Ni3Ga in Pm-3m (double counting: fixed, kelvin: 600) was studied in PBEsol+DMFT at 600 K with a fixed double counting, paramagnetic, where its paramagnet's gap by DMFT equals 0.0 eV, its mass enhancement by DMFT equals 1.7, its electronic heat capacity coefficient γ by DMFT, per formula unit equals 22.2 mJ/(mol K²), its paramagnet's largest lasting local moment along one axis by DMFT equals 0.2 μB and its largest instantaneous local moment along one axis by DMFT equals 1.01 μB. When Ni3Ga (Cu3Au type, Pm-3m) is measured, the band gap is 0 eV (a metal, no gap) and the Sommerfeld coefficient is 24 mJ/(mol K²).
KNi2S2 in I4/mmm (double counting: fixed, kelvin: 600) was studied in PBEsol+DMFT at 600 K with a fixed double counting, paramagnetic, where its paramagnet's gap by DMFT equals 0.0 eV, its mass enhancement by DMFT equals 1.8, its electronic heat capacity coefficient γ by DMFT, per formula unit equals 25.2 mJ/(mol K²), its paramagnet's largest lasting local moment along one axis by DMFT equals 0.3 μB and its largest instantaneous local moment along one axis by DMFT equals 1.08 μB. Experimentally, KNi2S2 (I4/mmm) has a band gap of 0 eV (a metal, no gap) and a Sommerfeld coefficient of 68 mJ/(mol K²) (from 1.8 to 20 K, from the heat capacity, on a polycrystal).
Within PBEsol+DMFT at 600 K with a fixed double counting, paramagnetic, hexagonal LaNi4Cu in P6/mmm (double counting: fixed, kelvin: 600) is found to have a paramagnet's gap by DMFT of 0.0 eV, a mass enhancement by DMFT of 1.7, an electronic heat capacity coefficient γ by DMFT, per formula unit of 34.2 mJ/(mol K²), a paramagnet's largest lasting local moment along one axis by DMFT of 0.2 μB and a largest instantaneous local moment along one axis by DMFT of 1.02 μB. When LaNi4Cu (Haucke compound, P6/mmm) is measured, the band gap is 0 eV (a metal, no gap) and the Sommerfeld coefficient is 31.8 mJ/(mol K²) (polycrystal, low-temperature calorimetry).
cubic CaCu3Ru4O12 (calcium copper ruthenate) in Im-3 (double counting: fixed, kelvin: 600) was studied in PBEsol+DMFT at 600 K with a fixed double counting, paramagnetic, where its paramagnet's gap by DMFT equals 0.0 eV, its mass enhancement by DMFT equals 1.9, its electronic heat capacity coefficient γ by DMFT, per formula unit equals 84.4 mJ/(mol K²), its paramagnet's largest lasting local moment along one axis by DMFT equals 0.8 μB and its largest instantaneous local moment along one axis by DMFT equals 1.71 μB. Experimentally, CaCu3Ru4O12 (Im-3) has a Sommerfeld coefficient of 92 mJ/(mol K²) (above 2 K, from the low-temperature heat capacity, on a polycrystal).
Within PBEsol+DMFT at 600 K with a fixed double counting, paramagnetic, CaFe4Sb12 skutterudite (double counting: fixed, kelvin: 600) is found to have a paramagnet's gap by DMFT of 0.0 eV, a mass enhancement by DMFT of 1.6, an electronic heat capacity coefficient γ by DMFT, per formula unit of 125.1 mJ/(mol K²), a paramagnet's largest lasting local moment along one axis by DMFT of 0.7 μB and a largest instantaneous local moment along one axis by DMFT of 1.76 μB. Experimentally, CaFe4Sb12 (filled skutterudite, Im-3) has a band gap of 0 eV (a metal, no gap) and a Sommerfeld coefficient of 118 mJ/(mol K²) (C/T extrapolated to 0 K).